DFT results

Compound  Symmetry  Case  experiment  Theory  Remark  ΔHf [eV/atom]
InOF  Pmmn  -  -  rev-vdW-DF2  -  -2.06
HgZn₂Te₃  Cc, #9  -  -  r2SCAN+rVV10  -  -0.41
AuSn₂  Pnnm, #58  -  AuSn2 (Pbca): formation enthalpy -42.61 kJ/mol (solution calorimetry)  MACE-MPA-0 (machine-learned potential)  doubtful: it relaxed to a cell whose proportions differ from the given one's by over 8%  -0.13
In2Al3N3P2  R3m  -  -  DFT (PBEsol)  -  -0.39
barium lithium orthosilicate  P6₃cm, #185  -  -  r2SCAN meta-GGA  -  -2.87
BiTa₂O₆F  Imma, #74  -  -  r2SCAN meta-GGA  -  -2.70
RbCo₂CrCl₈  R3̄, #148  -  -  r2SCAN+U+rVV10  -  -1.33
ThCu₂Al₅  Immm, #71  -  -  r2SCAN meta-GGA  -  -0.36
Rh4Fe  R-3m  -  -  r2SCAN meta-GGA  doubtful: it includes the strain energy of another functional's geometry  -0.01
K₃AmSb₂O₆  P3̄m1, #164  -  -  r2SCAN meta-GGA  -  -2.02
Ag2MgSiTe4  I-4  -  -  r2SCANh  -  -0.39
Cu₂HgSiTe₄  Pmn2₁, #31  spin-paired calculation  -  r2SCAN+rVV10  -  -0.12
magnesium formate dihydrate  Pbca, #61  -  -  r2SCAN+rVV10  -  -1.32
AgSn2InTe4  Imma  Imma order with 62% unlike pairs  -  r2SCAN meta-GGA  -  -0.23
SrZn₃Ga  I4mm, #107  -  -  r2SCAN meta-GGA  -  -0.33
SrPtAl₂  R3m, #160  -  -  BEEF-vdW  -  -0.71
Zn₂InGa  P4/mmm, #123  -  -  DFT-LDA  -  0.13
Sc5Ga3  P63/mcm  -  formation enthalpy -475.2 kJ/mol (powder, 298 K, direct synthesis calorimetry)  HSE06 hybrid DFT  -  -0.58
CaFeCoC₂  I4̄m2, #119  -  -  HSE06 hybrid DFT  -  0.31
TaCo  Immm, #71  -  -  DFT (PBEsol)  -  -0.20
Cs₃SbCl₇  P4/mbm, #127  -  -  r2SCAN+rVV10  -  -1.77
PbBi₂S₄  R3̄m, #166  -  -  DFT-LDA  -  -0.50
La2SbTe  Pmmn  -  -  r2SCAN+rVV10  -  -1.72
NiMn₄N₅  R3̄m, #166  -  -  r2SCAN meta-GGA  -  -0.41